Simulation summary

## trigonal Au2SnIn [P3m1]
DFT-r2SCAN results
formation energy per atom: 0.0 eV/atom

## rock-salt NaBr [Fm-3m], at 1.5 GPa
DFT-PBEsol results
remark: without LO-TO splitting
maximum zone-center phonon frequency (no LO-TO splitting): 161 cm-1
experimental value: NaBr (Fm-3m): highest zone-centre phonon = 135 cm⁻¹ (film, far-infrared transmission)

## tetragonal PbSiGe2 [P-4m2]
DFT-PBEsol results
remark: without LO-TO splitting
maximum zone-center phonon frequency (no LO-TO splitting): 349 cm-1

## tetragonal TiGe3O8(001) surface [P-4m2], against: Si
HSE06, with the vacuum from r2SCAN+rVV10 results
surface HSE06 ionization potential: 9.51 eV
surface EA (HSE06): 4.81 eV